According to r²SCAN+rVV10 with HSE06 band edges, a ZnTe(110)/Tl2O(0001) junction has a valence band offset ΔE_v (positive if lower in Tl2O) of -0.272 eV and a conduction band offset ΔE_c (positive if lower in Tl2O) of 0.799 eV.
According to r²SCAN, a neutral missing barium atom (VBa) in tetragonal Ba2YbTaO6 (barium ytterbium tantalum oxide) in I4/mmm, tetragonal (supercell size: 30 atoms, reference: pure elements) (remark: doubtful: the cells may be in different spin or electronic states, so their differences needn't come from the stated change) has a defect formation energy of 7.4 eV.
According to r²SCAN+rVV10 on a learned potential's paths, migration of the silver vacancy in tetragonal Ag2MgSiTe4 in I-42m, tetragonal (ion charge: 1, path: the easiest that leads in all three directions) has a 3D migration barrier of 0.70 eV.
At the HSE level, Mo on Ti's site in Pb2ZrTiO6 in R3m shows a ZPL position for hole capture by a center of charge +1 of 2.16 eV, a Franck–Condon relaxation energy on hole trapping by the +1 charge state of 1.00 eV, a mean phonon energy of the q → q + 1 hole-capture transition with q = +1 of 79 meV, a classical barrier ΔE_b for non-radiative hole capture in the +1 charge state of 0.34 eV, an emission peak energy for radiative hole capture in charge state +1 of 1.16 eV and a full width at half maximum of the emission band at 300 K for hole capture at charge +1 of 0.69 eV.
At the LDA level, cubic intermetallic Co7Al in Fm-3m, cubic (uniaxially strained by -0.75% along [001]) shows a magnetic moment per atom of 1.2 μB per atom.
When Rb3CoO2 (Pnma) is measured, the volume is 24.55 Å³/atom (diffraction). According to r²SCAN, orthorhombic Rb3CoO2 (rubidium cobalt oxide) in Pnma, orthorhombic has an average volume per atom of 24 Å³ per atom.
At the r²SCAN level, monoclinic PdP3O9 in Cc, monoclinic shows a Curie transition temperature of 5.0 K, a T_ord (mean field) of 7.8 K, a Weiss temperature of 7.8 K, an energy span of the magnon dispersion of 8.2 meV, a D_sw of 16 meV Å² and a micromagnetic exchange stiffness of 0.04 pJ/m.
According to r²SCAN+rVV10, triclinic C17H15NO3 in P-1, triclinic has an EFG V_zz (N) of 4.31 ×10²¹ V/m², a η of the EFG at N of 0.44, an absolute value of eQV_zz/h at the nitrogen nucleus of 2.13 MHz and a highest pure quadrupole resonance frequency of nitrogen of 1.83 MHz.
According to r²SCAN, tetragonal intermetallic CrIrPt in I4mm, tetragonal has a magnetic moment per atom of 0.0 μB per atom.
According to r²SCAN + SOC, half-Heusler ThNiSn has a SOC-induced valence-band spin splitting of 0.00 meV and a spin splitting of the conduction band of 0.00 meV.
At the r²SCAN level, ErPdPb in P-62m shows a bulk modulus of 96 GPa.
According to r²SCAN+rVV10, monoclinic MoMn3AlAs4 (molybdenum manganese aluminum arsenide) in Cm, monoclinic (remark: the magnetic order is undecided) has a magnetic moment per atom of 0.0 μB per atom.
According to r²SCAN+rVV10, C8H16N2O3 in P-1 has an electron effective mass m_n* (density of states) of 5.9 m0, an effective DOS N_c (T = 300 K) of 3.6e+20 per cm³, an energy separation between the two lowest conduction bands of 0.21 eV, a hole effective mass m_p* of 10 m0, a valence-band density-of-states effective mass of 12 m0 and a valence band effective density of states N_v at 300 K of 1.1e+21 per cm³.
At the GGA-PBEsol level, tetragonal intermetallic Pt8NiPd in P4/m, tetragonal ((001) in-plane biaxial strain of -1.6%) shows an average volume per atom of 14 Å³ per atom.
At the r²SCAN level, tetragonal BaLa2ZnS5 (barium lanthanum zinc sulfide) in I4/mcm, tetragonal shows an effective hole mass parallel to the ab plane of 0.87 m0 and a hole effective mass along the c axis of 0.80 m0.
According to r²SCAN, Ni2PdAsTe in P21/m has an elastic constant C44 of 23.2 GPa, an elastic constant C55 of 28.0 GPa, an elastic constant C66 of 40.7 GPa, an elastic constant C15 of -1.8 GPa, an elastic constant C25 of 15.7 GPa and an elastic constant C35 of 11.8 GPa.
At the r²SCAN level, the (010) facet of orthorhombic MnB4 (manganese boride) in Pnnm, orthorhombic (t_film = 16.0 Å) (remark: doubtful) shows a DOS spin polarization near E_F of 3.30 %.
At the r²SCAN+U level, Cs2CoF4 in I4/mmm shows an average volume per atom of 19 Å³ per atom.
At the r²SCAN+rVV10 level, orthorhombic BaGeSe3 in Cmce, orthorhombic shows an effective mass of electrons along the crystallographic a axis of 0.067 m0, an electron effective mass along [001] of 0.69 m0 and a m_e* along b of 1.0 m0.
At the r²SCAN level, Cs2LiPuF6 in Fm-3m shows an electron effective mass m_n* (density of states) of 28 m0, an effective DOS N_c (T = 300 K) of 3.7e+21 per cm³, a gap to the next-higher conduction band in the same spin channel of 0.00 eV, an energy offset to the CBM of the other spin channel of 1.68 eV, a valence-band density-of-states effective mass of 33 m0 and a valence band effective density of states N_v at 300 K of 4.8e+21 per cm³.
According to HSE, cobalt incorporated on the hafnium site (CoHf) in Hf12.5Al25O62.5 glass (site-averaged) (remark: this method missed its lab check; a learned potential made the glass; only 2 of 6 sites gave a value) has a vertical trap level above the valence band edge for q = +1 → 0 of 2.55 eV and a vertical charge transition level below the CBM, charge +1 to 0 of 3.08 eV.
According to r²SCAN with HSE06's shift, 93SiO2–7CaO glass (mol%) (remark: a learned potential made the glass) has a computed Tauc gap of 7.230 eV and a n at 633 nm of 1.492.
At the r²SCAN+U shifted to the HSE06 gap level, beta-Ni2As2O7 shows an energy at which direct absorption first reaches 1 per micrometre of 4.96 eV, a computed optical absorption onset relative to E_g of 0.31 eV, an energy at which direct absorption first reaches 10 per micrometre of 5.54 eV, an absorption coefficient at 589 nm from direct transitions of 0.00 per μm and a maximum theoretical PV efficiency for a 0.5-micrometer-thick absorber (direct absorption only) of 0.0 %.
At the r²SCAN+rVV10 level, monoclinic Rb3Nd2DySe6 (rubidium neodymium dysprosium selenide) in C2/m, monoclinic shows a m_e* along b of 0.47 m0, an effective mass of electrons along the crystallographic a axis of 0.47 m0 and an electron effective mass perpendicular to the ab plane of 0.71 m0.